DFT results

KYS2 in P-3m1 / r2SCAN / mean atomic volume: 26.3 A^3/atom [observed: KYS2 (R-3m): volume 25.54 Å³/atom (293 K, diffraction)]